Simulation summary

r2SCAN predicts that FeN2Na3 (P42/mnm) has an average volume per atom of 16.8 Å³ per atom.
r2SCAN predicts that GeO12Si4Ti (I-4) has a ρ_calc of 1.93 g cm⁻³, an energy above the convex hull of competing phases of 67 meV per atom and an atomization energy per atom of 6.21 eV atom⁻¹.
r2SCAN predicts that KAsO3 (potassium metaarsenate) (R-3) has a ρ_calc of 3.10 g cm⁻³, an energy above the convex hull of competing phases of -22 meV per atom and an atomization energy per atom of 4.12 eV atom⁻¹.
r2SCAN gives the (111) surface of brannerite-type MgV2O6 (C2/m) a γ_surf of 0.74 J/m2.
PBEsol gives CaO (quicklime) (pressure: 15 GPa) (remark: without LO-TO splitting) an ω_max(Γ) of 349 cm-1. As measured, CaO (Fm-3m) at ambient pressure has a highest zone-centre phonon of 295 cm⁻¹ (infrared dielectric response).
PBEsol gives In2Ga2AlAs4P (Cm) an electron effective mass m* of 0.04 m₀.
MACE-MPA-0 (machine-learned potential) predicts that CuInTi2 (I4/mmm) has a lowest q = 0 optical phonon frequency ν_opt (minus sign if imaginary) of 103.4 cm-1.
r2SCAN predicts that the OS15Zn16 (110) surface (I-43m) (a different cut) has a γ_surf of 1.34 J/m2.
r²SCAN+rVV10 predicts that the HfPbPt (010) surface (Cmcm) has a work function of 4.21 eV.
r2SCAN predicts that Hg2InNaO4 (C2/m) has a ρ_calc of 7.98 g cm⁻³, an energy above the convex hull of competing phases of 23 meV per atom and an atomization energy per atom of 3.09 eV atom⁻¹.
AM05 predicts that B2 CuPd (Pm-3m) (remark: without LO-TO splitting) has an ω_max(Γ) of 224 cm-1.
r2SCAN gives Al3Be2IrTh3 (P-62m) an E_f of -0.49 eV atom⁻¹.
r²SCAN+rVV10 gives CrO2Cl2 (P21) a ρ_calc of 2.51 g cm⁻³, an energy above the convex hull of competing phases of 94 meV per atom and an atomization energy per atom of 3.75 eV atom⁻¹.
r²SCAN, harmonic gives LaRhPtGeSi (P4/nmm) a lowest Γ-point optical phonon frequency (r2SCAN, negative if imaginary) of 73 cm-1, a highest q = 0 phonon frequency from the analytic part of the r2SCAN dynamical matrix of 378 cm-1, a r2SCAN minimum phonon frequency ω_min over cell-doubling modes (< 0 if imaginary) of 40 cm-1, a largest imaginary phonon frequency (r2SCAN, given as negative, 0 if none) of 0 cm-1, a highest phonon frequency calculated with r2SCAN of 378 cm-1 and a ⟨ω_ph⟩ (r2SCAN) of 167 cm-1.
HSE06 gives the (111) surface of vacancy-ordered double perovskite Cs2TeCl6 (Fm-3m) (12.5 Å film) a surface ionisation energy of 6.75 eV.
PBE gives ε-zirconium dihydride a ρλ perpendicular to the c-axis of 20.78 10⁻¹⁶ Ω m² and a ρ × λ parallel to the c axis of 18.83 10⁻¹⁶ Ω m².